DFT results

Q: What does r2SCAN give for SrLa2Pd4Ge4 (Immm)?
A: The average partial charge on strontium by Bader partitioning is 1.40 e, the average partial charge on lanthanum by Bader partitioning is 1.61 e, the average partial charge on palladium by Bader partitioning is -0.77 e and the average partial charge on germanium by Bader partitioning is -0.39 e.

Q: What does r2SCAN give for InTlAl3Sb5 (No. 44)?
A: The lowest optical phonon frequency at Γ (imaginary shown as negative) is 29.72 cm^-1.

Task: estimate the r²SCAN with spin–orbit coupling result for mobile holes (h⁺) in SrSeO3 (strontium selenite) (No. 11).
Answer: thermoelectric power at 900 K and a carrier density of 1e+18 cm⁻³ 792 μV/K, thermoelectric power at 900 K and a carrier density of 1e+19 cm⁻³ 593 μV/K, thermoelectric power at 900 K and a carrier density of 1e+20 cm⁻³ 395 μV/K and thermoelectric power at 900 K and a carrier density of 1e+21 cm⁻³ 200 μV/K

Task: estimate the r²SCAN+rVV10 result for BaCaHgSb2 (No. 36).
Answer: Ba 5p electron count per atom (filled states) 6.0, barium 5p band centre (filled states only, valence band top at zero) -13.96 eV, Hg 5d electron count per atom (filled states) 9.9, mercury 5d band centre (filled states only, valence band top at zero) -7.56 eV, Sb 5s electron count per atom (filled states) 1.8 and antimony 5s band centre (filled states only, valence band top at zero) -9.10 eV

Task: estimate the r2SCAN result for Y3Bi5O12 (No. 217).
Answer: mean Bader basin volume V_Bader of Y 12.5 Å3, mean Bader basin volume V_Bader of Bi 24.2 Å3 and mean Bader basin volume V_Bader of O 14.4 Å3

Q: What does r²SCAN with HSE06 band edges give for the point defect v_{Mo} in Sr2MgMoO6 (strontium magnesium molybdate) (No. 87) (in the growth that favours it most) (remark: further charges may be stable)?
A: The defect formation energy of the -2 charge state for EF at the valence band edge is 11.34 eV, the defect formation energy of the -3 charge state for EF at the valence band edge is 14.16 eV, the defect formation energy of the -4 charge state for EF at the valence band edge is 16.74 eV, the defect formation energy of the -5 charge state for EF at the valence band edge is 19.35 eV and the defect formation energy of the -6 charge state for EF at the valence band edge is 21.88 eV.

Q: What does r2SCAN give for Na4Ga3Ge3O12Br (No. 218)?
A: The VB1–VB2 splitting is 0.00 eV.

Task: estimate the r²SCAN with HSE06 band edges result for Cl on O's site in antiperovskite Ca3SnO (Pm-3m) (remark: further charges may be stable).
Answer: E(1+/0) - E_VBM 0.37 eV and donor ionization energy (1+/0) 0.00 eV

Q: What does r2SCAN give for V2SiC (P63/mmc)?
A: The reflectance trough wavelength is 410 nm and the reflectance at the dip minimum is 41 %.

Q: What does r²SCAN+rVV10 give for Ta2Se (No. 129)?
A: The mass density is 12.94 g cm⁻³, the decomposition energy ΔEd (compound minus competing phases) is -4 meV/atom, the cohesive energy per atom is 7.00 eV per atom and the DOS at the Fermi level is 0.62 per eV per atom.

Q: What does r²SCAN+rVV10 give for AgAuCl4 (silver tetrachloroaurate) (No. 15)?
A: The first-neighbor distance r(Au–Cl) is 2.31 Å and the first-neighbor distance r(Ag–Cl) is 2.68 Å.

Q: What does strained cells' levels (r²SCAN, without spin-orbit coupling) give for chalcopyrite CuBSe2?
A: The deformation potential constant E1 for electrons is 2.9 eV.

Task: estimate the r2SCAN result for Y4AuInO (No. 63).
Answer: plasmonic quality factor −ε1/ε2 at 633 nm 0.11, total solar absorptance of an opaque surface 47 %, T_lum (film thickness 10 nm) 30 %, hyperbolic spectral bandwidth Δ(ħω) 0.00 eV and mean imaginary dielectric constant ε₂ due to interband transitions at wavelengths of 800 to 2500 nm 29

Q: What does r²SCAN+rVV10 with HSE06 band edges give for the point defect v_{Mo} in W2MoSe6 (No. 187)?
A: The unpaired-electron count n_unp at a net charge of -1 is 3.

Q: What does HSE06 give for Fr2Ag2HfSe4 (C222)?
A: The computed Eg^dir is 3.02 eV, the computed Eg^SOC is 2.57 eV and the computed min. direct gap (incl. SOC) is 2.98 eV.

Q: What does r2SCAN give for LuFe3 (R-3m)?
A: The self-consistent anisotropy field Ba at the r2SCAN level is -3.2 T, the κ (magnetic hardness, r2SCAN, self-consistent) is 0.00, the (BH)max upper limit (r2SCAN, self-consistent) is 0 kJ/m³ and the magnetization μ_0M (r2SCAN) is 1.27 T.

Q: What does r2SCAN give for Ca2Ir4ZnGe3 (No. 115)?
A: The density of states at the Fermi energy including spin-orbit interaction is 0.35 per eV per atom.

Q: What does r2SCAN give for pyrite-type iron diselenide?
A: The formation energy relative to the convex hull is 52 meV/atom, the cohesive energy per atom is 3.51 eV per atom and the mass density is 7.39 g cm⁻³.
As measured, it has a density of 7.34 g/cm³ (dzharkenite, pyrite type, from X-ray cell).

Q: What does MS-B86bl give for NbAl (No. 11)?
A: The formation enthalpy is -0.31 eV per atom.

Q: What does r²SCAN+U give for Cs2LiTiF6 (No. 12)?
A: The average partial charge on cesium by Bader partitioning is 0.93 e, the average partial charge on lithium by Bader partitioning is 0.91 e, the average partial charge on titanium by Bader partitioning is 2.16 e and the average partial charge on fluorine by Bader partitioning is -0.82 e.

Q: What does r2SCAN give for Be5NiTe6 (No. 131)?
A: The mass density is 5.29 g cm⁻³, the decomposition energy ΔEd (compound minus competing phases) is 62 meV/atom and the cohesive energy per atom is 3.47 eV per atom.

Q: What does r2SCAN give for Ca5AuZn2 (No. 140)?
A: The Ca 3d PDOS at EF (states/eV/Ca atom) is 0.75, the Au 5d PDOS at EF (states/eV/Au atom) is 0.038 and the Zn 3d PDOS at EF (states/eV/Zn atom) is 0.007.

Q: What does r²SCAN+rVV10 give for Hf3Te4 (No. 12)?
A: The bare Drude plasma energy is 2.31 eV, the smallest principal value of unscreened ħω_p is 1.59 eV, the lowest plasmon energy is 18.44 eV, the total solar absorptance of an opaque surface is 58 %, the T_lum (film thickness 10 nm) is 48 % and the hyperbolic spectral bandwidth Δ(ħω) is 0.00 eV.

Task: estimate the r2SCAN result for CeZnF6 (No. 148).
Answer: basal-plane hole effective mass 4.3 m₀ and c-axis hole effective mass 2.2 m₀

Task: estimate the r²SCAN with HSE06 band edges result for the point defect Mg_{Y} in YZnAsO (No. 129) (in the growth that favours it most).
Answer: defect formation energy of the 0 charge state for EF at the valence band edge 1.51 eV and defect formation energy of the -1 charge state for EF at the valence band edge 1.52 eV

Q: What does r²SCANh give for BaMn2As2 (barium manganese arsenide) (No. 139)?
A: The θD is 262 K.
Measurements on it find a Debye temperature of 246 K (tetragonal ThCr2Si2-type, calorimetric, low-temperature heat capacity).

Task: estimate the r²SCAN+rVV10 result for a VH2(111)/V2AlC(0001) stack.
Answer: ideal work of separation (W_sep) 4.68 J m⁻², shortest interfacial contact distance 1.74 Å and contact potential difference Φ(VH2) − Φ(V2AlC) -0.32 eV

Q: What does r²SCAN+U give for In2CrF4 (No. 139)?
A: The formation enthalpy is -2.10 eV per atom.

Q: What does r2SCAN give for Sc2NiIr3Si4 (No. 115)?
A: The single-crystal elastic constant C11 is 232 GPa, the single-crystal elastic constant C12 is 138 GPa, the single-crystal elastic constant C13 is 173 GPa, the single-crystal elastic constant C33 is 289 GPa, the single-crystal elastic constant C44 is 66.4 GPa and the single-crystal elastic constant C66 is 74.3 GPa.

Task: estimate the r²SCAN+rVV10 result for a MoSi2(001)/YMg(110) stack.
Answer: ideal work of separation (W_sep) 3.38 J m⁻², shortest interfacial contact distance 2.68 Å and contact potential difference Φ(MoSi2) − Φ(YMg) 0.882 eV

Task: estimate the HSE06 result for Zn2SnGeN4 (No. 31).
Answer: computed Eg^dir 1.94 eV and computed Eg^SOC 1.94 eV

Task: estimate the r2SCAN result for HfRuPt2 (No. 123).
Answer: (ρλ)_max (worst transport axis) 12.3 ×10⁻¹⁶ Ω m²